Simulation summary

We ran r²SCAN on Cr5Rh6Pt (Immm) and found that its average volume per atom is 14 Å^3/atom. When BaZr(IO3)6 (P-1, #2) is calculated with r²SCAN, the convex hull distance ΔE_hull is 0.0 meV atom⁻¹, the cohesive energy per atom is 3.53 eV atom⁻¹, the theoretical density is 4.83 g/cm^3 and the formation energy E_f calculated with spin–orbit coupling (SOC) is -0.962 eV atom⁻¹. We ran HSE on T-YTaO4 and found that its calculated direct band gap is 6.38 eV, its calculated band gap in the presence of spin-orbit coupling is 6.08 eV and its calculated smallest direct gap including spin–orbit coupling (SOC) is 6.36 eV. As measured, YTaO4 (C2/c) has a band gap of 5.0 eV (transmittance). As measured, YTaO4 (phase not stated) has an optical gap of 5.1 eV (absorbance spectrum). When SrB2Se4 (Cc, #9) is calculated with r²SCAN, the C11 is 43.5 GPa, the C12 is 23.2 GPa, the C13 is 20.0 GPa, the C22 is 45.7 GPa, the C23 is 23.9 GPa and the C33 is 72.5 GPa.